Simulation summary

- InAu₄Sr [F4̄3m, No. 216]: r2SCAN elastic shear modulus 14.7 GPa, Young's modulus E 41.7 GPa, Poisson's coefficient ν 0.42, theoretical density 12.9 g/cm^3, inverse volume compressibility 89.6 GPa, Ranganathan–Ostoja-Starzewski anisotropy index 0.58
- AlNbB₃ [Cmcm, No. 63]: r2SCAN elastic shear modulus 146 GPa, Young's modulus E 363 GPa, Poisson's coefficient ν 0.24, theoretical density 5.31 g/cm^3, inverse volume compressibility 227 GPa, Ranganathan–Ostoja-Starzewski anisotropy index 0.73
- CdSb₂ [Pna2₁, No. 33]: r2SCAN elastic shear modulus 17 GPa, Young's modulus E 44 GPa
- YAu2Al [P63/mmc]: r2SCAN elastic shear modulus 48.0 GPa, Young's modulus E 126 GPa, Poisson's coefficient ν 0.31, theoretical density 10.6 g/cm^3, inverse volume compressibility 112 GPa, Ranganathan–Ostoja-Starzewski anisotropy index 0.04
- SnAl₃Ga₂Ba₅ [P6̄m2, No. 187]: r2SCAN elastic shear modulus 22.6 GPa, Young's modulus E 55.4 GPa, Poisson's coefficient ν 0.23, theoretical density 4.90 g/cm^3, inverse volume compressibility 33.8 GPa, Ranganathan–Ostoja-Starzewski anisotropy index 0.00
- Cd₅Se₄S [Imm2, No. 44]: r²SCAN+rVV10 elastic shear modulus 15 GPa, Young's modulus E 41 GPa
- NbVRhPt [Pmmm]: r2SCAN elastic shear modulus 113 GPa, Young's modulus E 291 GPa, Poisson's coefficient ν 0.29, theoretical density 12.3 g/cm^3, inverse volume compressibility 225 GPa, Ranganathan–Ostoja-Starzewski anisotropy index 0.82
- Sn₂Pt₄LaCa [P6̄m2, No. 187]: r2SCAN elastic shear modulus 38.4 GPa, Young's modulus E 102 GPa, Poisson's coefficient ν 0.32, theoretical density 11.7 g/cm^3, inverse volume compressibility 89.4 GPa, Ranganathan–Ostoja-Starzewski anisotropy index 0.31
- Ca2Ni4InAs3 [P-4m2]: r2SCAN elastic shear modulus 41.4 GPa, Young's modulus E 110 GPa, Poisson's coefficient ν 0.32, theoretical density 6.47 g/cm^3, inverse volume compressibility 104 GPa, Ranganathan–Ostoja-Starzewski anisotropy index 0.17
- Sc2O2S [P63/mmc]: r2SCAN elastic shear modulus 75 GPa, Young's modulus E 193 GPa
- FeNa₂O₄ [Cmcm, No. 63]: r²SCAN+U elastic shear modulus 20.0 GPa, Young's modulus E 52.2 GPa, Poisson's coefficient ν 0.31, theoretical density 2.94 g/cm^3, inverse volume compressibility 44.0 GPa, Ranganathan–Ostoja-Starzewski anisotropy index 1.5
- La4IrPt [C2/m]: r2SCAN elastic shear modulus 12.0 GPa, Young's modulus E 32.7 GPa, Poisson's coefficient ν 0.36, theoretical density 8.16 g/cm^3, inverse volume compressibility 36.1 GPa, Ranganathan–Ostoja-Starzewski anisotropy index 3.2
- GaSr₄ON₃ [Pbca, No. 61]: r2SCAN elastic shear modulus 40.0 GPa, Young's modulus E 101 GPa, Poisson's coefficient ν 0.26, theoretical density 4.98 g/cm^3, inverse volume compressibility 69.6 GPa, Ranganathan–Ostoja-Starzewski anisotropy index 0.50 [experiment: density 4.764 g/cm³ (orthorhombic, single crystal, 150 K, calculated from X-ray cell)]
- ScFe2GeC [Cmcm]: r2SCAN elastic shear modulus 66.0 GPa, Young's modulus E 172 GPa, Poisson's coefficient ν 0.30, theoretical density 6.14 g/cm^3, inverse volume compressibility 143 GPa, Ranganathan–Ostoja-Starzewski anisotropy index 0.48
- Ag₂S [Cmcm, No. 63]: r2SCAN elastic shear modulus 9 GPa, Young's modulus E 26 GPa
- SrIr2InSn [P4/nmm]: r2SCAN elastic shear modulus 36.6 GPa, Young's modulus E 99.1 GPa, Poisson's coefficient ν 0.35, theoretical density 10.6 g/cm^3, inverse volume compressibility 111 GPa, Ranganathan–Ostoja-Starzewski anisotropy index 0.16
- TaCs₂SBr₅ [I4mm, No. 107]: r²SCAN+rVV10 elastic shear modulus 8.4 GPa, Young's modulus E 21.4 GPa, Poisson's coefficient ν 0.27, theoretical density 4.88 g/cm^3, inverse volume compressibility 15.6 GPa, Ranganathan–Ostoja-Starzewski anisotropy index 0.71
- BiSn₂CoLa [P4/mmm, No. 123]: r²SCAN+rVV10 elastic shear modulus 36.9 GPa, Young's modulus E 95.0 GPa, Poisson's coefficient ν 0.29, theoretical density 8.51 g/cm^3, inverse volume compressibility 72.9 GPa, Ranganathan–Ostoja-Starzewski anisotropy index 0.42
- AuSrBa₃ [Cm, No. 8]: r2SCAN elastic shear modulus 6.7 GPa, Young's modulus E 17.0 GPa, Poisson's coefficient ν 0.27, theoretical density 4.53 g/cm^3, inverse volume compressibility 12.0 GPa, Ranganathan–Ostoja-Starzewski anisotropy index 0.42
- GaIr₂ [P2/m, No. 10]: r2SCAN elastic shear modulus 125 GPa, Young's modulus E 326 GPa, Poisson's coefficient ν 0.31, theoretical density 17.9 g/cm^3, inverse volume compressibility 284 GPa, Ranganathan–Ostoja-Starzewski anisotropy index 0.24
- BeSe [P-3m1]: r²SCAN+rVV10 elastic shear modulus 21.3 GPa, Young's modulus E 53.5 GPa, Poisson's coefficient ν 0.26, theoretical density 3.96 g/cm^3, inverse volume compressibility 26.8 GPa, Ranganathan–Ostoja-Starzewski anisotropy index 9.2 [experiment: BeSe (sphalerite, F-43m): density 4.315 g/cm³; BeSe (zinc blende (B3), F-43m): bulk modulus 92.2 GPa (powder, 300 K)]
- Fe₈VY₃ [R3m, No. 160]: r2SCAN elastic shear modulus 61.4 GPa, Young's modulus E 154 GPa, Poisson's coefficient ν 0.26, theoretical density 6.69 g/cm^3, inverse volume compressibility 106 GPa, Ranganathan–Ostoja-Starzewski anisotropy index 0.06
- Nd₂Te₃ [Pnma, No. 62]: r²SCAN+rVV10 elastic shear modulus 28.8 GPa, Young's modulus E 73.6 GPa, Poisson's coefficient ν 0.28, theoretical density 6.86 g/cm^3, inverse volume compressibility 54.6 GPa, Ranganathan–Ostoja-Starzewski anisotropy index 0.17 [experiment: density 6.94 g/cm³ (orthorhombic)]
- TiAuGa [F-43m]: r2SCAN elastic shear modulus 51.7 GPa, Young's modulus E 137 GPa, Poisson's coefficient ν 0.33, theoretical density 9.44 g/cm^3, inverse volume compressibility 132 GPa, Ranganathan–Ostoja-Starzewski anisotropy index 0.96